Calculated properties

According to PET-OMat-S (machine-learned potential), orthorhombic Ta3NbW2Ag2 (No. 25) has a min. optical phonon freq. at Γ (imag. as negative) of 68.76 1/cm.
According to r2SCAN meta-GGA, Sc5MgZn6 (Immm) has an ε′(633 nm) of 2.9 and an ε_2 at 633 nm of 16.
At the r2SCAN meta-GGA level, tetragonal LaRhPdAl2 (No. 129) shows a ρλ along the worst axis of 28.7 ×10⁻¹⁶ Ω m².
According to r2SCAN+rVV10, monoclinic Zr2VTe4 (No. 12) (remark: metallic, and in good metals electrons carry most of the heat) has a B/G of 1.47, a speed of longitudinal sound waves of 4.02 km/s, a transverse sound velocity of 2.40 km/s, an average elastic wave velocity v_m of 2.66 km/s, a Debye temperature θ_D of 267 K and a κ_min of 0.56 W/(m K).
According to DFT (PBEsol), scandium incorporated on the titanium sublattice (15-fold site) in hexagonal Ti5Sn3 (No. 193) (1/20 substitution) has a substitution energy E_sub of -0.63 eV.
According to r2SCAN meta-GGA, melt-quenched amorphous Ti23.7Pb14.5O61.8 (remark: a learned potential made the glass) has a static relative permittivity of 28.321.
According to r2SCAN with HSE06 band edges, a boron-on-nitrogen antisite defect in tetragonal Ca3BN3 (No. 123) (at (x, y, z) = (0, 0, 0.33), Wyckoff 2g) (remark: further charges may be stable) has a (1−/2−) charge transition level above the VBM of 0.73 eV and a (1−/2−) charge transition level below the CBM of 0.59 eV.
According to r2SCAN+rVV10 with HSE06 band edges, a vacancy on the arsenic sublattice in monoclinic Ge2SiAs3 (No. 12) (Wyck. 4i, x/a = 0.34, y/b = 0, z/c = 0.95) has a (0/1−) charge transition level above the VBM of 0.36 eV, a (0/1−) charge transition level below the CBM of 0.74 eV, a (1−/2−) charge transition level above the VBM of 0.83 eV and a (1−/2−) charge transition level below the CBM of 0.27 eV.
At the r2SCAN+rVV10 level, C17H13BrN4O2 (P-1) shows a mean net atomic charge of C from Bader analysis of 0.39 e, a mean net atomic charge of H from Bader analysis of 0.09 e, a mean net atomic charge of O from Bader analysis of -1.23 e, a mean net atomic charge of N from Bader analysis of -1.29 e and a mean net atomic charge of Br from Bader analysis of -0.07 e.
At the r2SCAN meta-GGA level, monoclinic Ni2IrSn4 (No. 12) shows an EFG V_zz (Ni) of 2.86 ×10²¹ V/m², a η_Q(Ni) of 0.08, an abs(C_Q) for Ni of 11.2 MHz and a maximum nickel nuclear quadrupole resonance (NQR) frequency of 5.61 MHz.
At the r2SCAN meta-GGA level, tetragonal Sc2CuAu2ZnAl2 (No. 115) shows a width of the hyperbolic region of 0.00 eV and an absorptive part ε_2 of the interband dielectric function averaged from 800 to 2500 nm of 25.
According to r2SCAN meta-GGA, tetragonal Zr4Ni3As8 (No. 115) has an enthalpy of formation of -0.84 eV per atom.
At the r2SCAN meta-GGA level, monoclinic Pb6Se5Te (No. 12) shows an enthalpy of formation of -0.64 eV per atom.
According to r2SCAN+U, K2CuCoCl6 (P-1) has an energy above hull (E_hull) of 23 meV per atom and a mass density of 2.94 g/cm³.
According to r2SCAN+rVV10, monoclinic chromium tritelluride (No. 14) has a dE_g/dP of -140 meV/GPa, a calculated band gap volume deformation potential of 3.46 eV, a calculated volume deformation potential of the minimum direct band gap of 3.06 eV, a logarithmic derivative of the magnetic moment with respect to volume of 0.32 and a bulk modulus B of 24.6 GPa.
According to r2SCAN meta-GGA, orthorhombic ZnCoS2 (No. 26) has a magnetic moment of 0.00 μB/atom.
According to r2SCAN+rVV10, melt-quenched amorphous B12.2Si12.2Na9.9P5.1O60.6 (remark: a learned potential made the glass) has a ρ of 2.209 g/cm³, an elastic modulus of 38.169 GPa, a mean cationic coordination number ⟨CN⟩ of 4.052, an average bond length d_avg of 1.811 Å and a formation energy E_f of -2.628 eV per atom.
According to DFT (PBEsol), monoclinic copper aluminum oxide (No. 5) has a volume of 10.9 Å3/atom. In experiments on CuAlO2 (R-3m), the volume is 10.04 Å³/atom (diffraction).
According to r2SCAN meta-GGA, triclinic Y6Cu11O24 (No. 2) has a saturation magnetization of 0.077 T.
At the r2SCAN meta-GGA level, half-Heusler VCoSn shows a shear modulus G of 63.5 GPa, a Young's modulus E of 169 GPa, a Poisson's ratio (μ) of 0.33, a mass density of 7.94 g/cm³, a bulk modulus B of 163 GPa and a universal elastic anisotropy index of 0.47.
According to PBEsol, with HSE06's band energies, rhombohedral TmBiO3 (No. 161) has an acoustic phonon contribution to electron resistivity (to the nearest 5%) of 30 %, an electron momentum relaxation time of 10 fs, a μ_n from full matrix elements, maximum over axes of 29 cm²/Vs, an abs(S) at n_e = 10¹⁸ cm⁻³ (same model) of 490 μV K⁻¹, a HSE06 electron DOS effective mass of 1.38 m0 and an electron mobility perpendicular to the c axis in a tetragonal, trigonal or hexagonal crystal of 26 cm²/Vs.
According to vdW-DF, tetragonal IrAlO4 (No. 109) has a D(E) averaged from about 0.4 eV below to about 0.4 eV above E_F of 0.328 states/eV per atom.
According to r2SCAN+U, monoclinic Mg2CoTa2O8 (No. 15) (temp. 300 K) has a κ_L ∥ a (within one 100 nm grain) of 2.7 W/(m K), a lattice thermal conductivity κ_L of an individual 100 nm crystallite along the b axis of 3.4 W/(m K) and a κ_L along c in a single 100 nm grain of 4.2 W/(m K).
At the r2SCAN meta-GGA level, monoclinic La4CoSn (No. 12) shows a shear modulus G of 16 GPa and a Young's modulus E of 41 GPa.